DFT results

Calculations on ZnBe2Ti in #166 with GGA-PBEsol yield a density of 4.75 g/cm³ and a states at Fermi level of 0.56 per eV per atom.
With r²SCAN, we obtain for Pt8La3 in #115 a density of 14.18 g/cm³, an energy above competing phases of 12 meV/atom, a cohesive energy of 6.27 eV/atom and a states at Fermi level of 0.81 per eV per atom.
Calculations on LiLuMgN2 in P3m1 with r²SCAN yield a density of 6.81 g/cm³, an energy above competing phases of 40 meV/atom and a cohesive energy of 4.69 eV/atom.
With HSE06, we obtain for MnLiGeF7 in #5 a calculated least direct gap of 4.91 eV.
With r²SCAN, we obtain for V4C3N in #221 a largest atomic moment of 0.61 μB, a magnetisation of 0.00 T, a size of the spin polarisation at Fermi level of 0.0 % and a lead of parallel spins over the best other order of -20 meV per magnetic atom.
Calculations on a 2D form of orthorhombic GeS in #62 (number of layers: 3) with rev-vdW-DF2 yield a cleavage energy of 0.53 J/m2.
Calculations on 3C-SiC in F-43m (-1% uniaxial strain along [001]) with GGA-PBE yield a hole mass (harmonic mean over directions) of 0.490 m_e, an energy relative to the unstrained cell of 1.058 meV/atom and a uniaxial stress, positive in tension of -3.152 GPa. Experiment gives unstrained SiC (3C, F-43m) a hole mass of 0.45 m_e.
With r²SCAN, we obtain for KTeO3 in Fm-3m an electronic permittivity of 7.76, a lowest optical vibration at Γ of 92 cm⁻¹, a highest vibration at Γ, with the longitudinal shift of 609 cm⁻¹ and a mean frequency of the polar vibrations of 108 cm⁻¹.
With r²SCAN+rVV10, we obtain for SrZnSi2 in Cmcm a net moment of 0.00 μB/atom.
Calculations on Mo2FeFrO8 in #147 with r²SCAN+U yield a volume of 19.0 Å³/atom.
With GGA-PBE, we obtain for Cu2ScLi in #225 a net moment of 0.00 μB/atom.
With GW (G₀W₀@r²SCAN), we obtain for VLi3O4 in #215 (start: r²SCAN) a calculated band gap of 8.25 eV. In the lab, VLi3O4 (Pmn21) shows an optical gap of 3.87 eV (single crystal, UV-visible transmission edge).
Calculations on A15 V3Ge in #223 with LAK yield a density of states within about 0.2 eV of the Fermi level of 1.209 states/eV per atom.
With r²SCAN+rVV10, we obtain for AuRbS in #63 a density of 6.04 g/cm³, an energy above competing phases of -29 meV/atom and a cohesive energy of 3.43 eV/atom.
Calculations on a 2D form of BiSbTe3 in #12 (1L) with vdW-DF-C09 yield a cleavage energy of 0.46 J/m2.
Calculations on ζ′-SnAu5 ([0001] axis strained uniaxially by +2.4%) with rev-vdW-DF2 yield a density of states within about 0.2 eV of the Fermi level of 0.246 states/eV per atom.